Computed values

crystal, space group, functional, mean atomic volume [Å^3/atom], lab value
lead oxide (PbO), Amm2, r2SCAN-L, 25, "PbO (P4/nmm): volume 19.83 Å³/atom (295 K, diffraction)"
potassium thorium copper sulfide (K2ThCu2S4), C2/m, N12, 22, -
bismuth ruthenium fluoride (BiRuF7), Pnma, r2SCAN+rVV10, 13, -
ordered Rb0.5K0.5Te, P-62m, r2SCAN+rVV10, 44, -
ZnTiGa2, P4/mmm, HSE, 15, -
tetragonal Mo2N, -, vdW-DF-cx, 12, volume 11.76 Å³/atom (diffraction)
Ho2Ta3Ge4, P21/c, r²SCAN, 18, -
2H-AgInO2, P63/mmc, r2SCAN+rVV10, 15, AgInO2 (R-3m): volume 14.63 Å³/atom (diffraction)